At the r2SCAN level, hexagonal MnFe6Ga intermetallic (space group No. 187) shows an imaginary part of the interband dielectric function at 0.5 eV of 65, an imaginary part of the interband dielectric function at 0.75 eV of 54, an imaginary part of the interband dielectric function at 1 eV of 41, an imaginary part of the interband dielectric function at 1.25 eV of 37, an imaginary part of the interband dielectric function at 1.5 eV of 30 and an imaginary part of the interband dielectric function at 2 eV of 33. At the r2SCAN level, BaGeF6 (space group R-3m) shows a m*_DOS (electrons) of 0.61 m0, an effective DOS N_c (T = 300 K) of 1.2e+19 per cm³, an energy separation to the next conduction band of 3.29 eV, a valence-band hole effective mass of 3.4 m0, a m*_DOS,h of 3.8 m0 and a VB effective density of states at 300 K of 1.9e+20 per cm³. At the r2SCAN level, orthorhombic nickel germanide (Ni3Ge2) (space group No. 51) shows a bulk modulus B of 176 GPa. According to r2SCAN+rVV10, monoclinic Y6SbAs3Se2 (space group No. 12) has an Y-4d N(E_F) per eV per Y atom of 0.47, a Sb-5s N(E_F) per eV per Sb atom of 0.002, a Sb-5p N(E_F) per eV per Sb atom of 0.10, an As-4s N(E_F) per eV per As atom of 0.003, an As-4p N(E_F) per eV per As atom of 0.069 and a Se-4p N(E_F) per eV per Se atom of 0.065. At the r2SCAN level, Sc2PdCu2 (space group P4/mbm) shows a wavelength at the reflectance minimum of 510 nm and a reflectance at the local minimum of the reflection spectrum of 38 %. At the r2SCAN level, monoclinic NbCrPt5 intermetallic (space group No. 12) shows a calculated energy band gap of 0.00 eV. At the r2SCAN+rVV10 level, C5H11IN2OS (space group P-1) shows an elastic tensor component C44 of 6.2 GPa, an elastic tensor component C55 of 7.8 GPa, an elastic tensor component C66 of 7.4 GPa, an elastic tensor component C14 of 0.6 GPa, an elastic tensor component C15 of -4.6 GPa and an elastic tensor component C16 of 4.0 GPa. According to r2SCAN+SOC, CB electrons in monoclinic bismuth zinc fluoride (BiZnF5) (space group No. 15) has a Seebeck coefficient at 600 K and a carrier concentration of 1e+18 cm⁻³ of -669 μV K⁻¹, a Seebeck coefficient at 600 K and a carrier concentration of 1e+19 cm⁻³ of -471 μV K⁻¹, a Seebeck coefficient at 600 K and a carrier concentration of 1e+20 cm⁻³ of -276 μV K⁻¹ and a Seebeck coefficient at 600 K and a carrier concentration of 1e+21 cm⁻³ of -102 μV K⁻¹. At the r2SCAN level, tetragonal Ba3Cu2Sc2O5S2 (space group No. 139) shows a frequency ω of the strongest infrared-active mode of 301 cm^-1, an integrated IR intensity (strongest peak) of 4095 km/mol, a sum of infrared (IR) band intensities of 11398 km/mol and a frequency of the highest polar LO mode of 770 cm^-1. As measured, Ni on TiO2 (rutile) has a Schottky barrier for electrons of 1.1 eV (film, 298 K, effective barrier, thermally grown oxide on Ti, current-voltage). At the r2SCAN+rVV10 with HSE06 band edges level, nickel(111) on top of anatase-structured titanium dioxide (001) shows an n-type barrier height of 0.427 eV. According to r2SCAN, rhombohedral Sr4MgGa2 intermetallic (space group No. 166) has an imaginary part of the interband dielectric function at 0.5 eV of 53, an imaginary part of the interband dielectric function at 0.75 eV of 30, an imaginary part of the interband dielectric function at 1 eV of 18, an imaginary part of the interband dielectric function at 1.25 eV of 14, an imaginary part of the interband dielectric function at 1.5 eV of 18 and an imaginary part of the interband dielectric function at 2 eV of 14. According to r2SCAN, Ti6NiP2 (space group P-62m) has an unscreened Drude plasma frequency ħω_p of 3.08 eV, a lowest of the three principal unscreened plasma energies of 1.95 eV, a position of the lowest plasmon resonance of 18.69 eV, a Q_LSP (−ε′/ε″) at 633 nm of 0.02, a solar absorptance of an opaque sample of 43 % and a visible light transmittance of a 10 nm film of 22 %. According to r2SCAN, orthorhombic Ge2Sn3 (space group No. 74) has a polycrystalline transverse sound velocity of 2.348 km/s and a θ_D^el of 249.5 K. In experiments on Lu2Cu(SO4)2(TeO3)2 (P-1), the volume is 13.99 Å³/atom (298 K, diffraction). At the r2SCAN+U level, triclinic Lu2Cu(SO4)2(TeO3)2 (space group No. 2) shows a mean atomic volume of 14.1 A^3/atom. At the r2SCAN shifted to the HSE06 gap level, tetragonal hafnium titanium platinum antimonide (HfTi2Pt4Sb4) (space group No. 121) shows a long-wavelength index of refraction of 3.89, an electronic dielectric constant of 15.1, a n(589 nm) of 5.39, a Δn (long-wavelength limit) of 0.065, a birefringence value (Δn) at λ = 589 nm of 0.160 and an absorption threshold for vertical transitions at α = 1 μm⁻¹ of 1.99 eV. According to PET-MAD-S 1.6 (machine-learned potential), rhombohedral LaAuGa2 intermetallic (space group No. 166) (+3% (0001) biaxial strain, out-of-plane dimension fixed) has a frequency of the lowest Γ-point optical mode (negative values denote imaginary frequencies) of 64.04 cm^-1.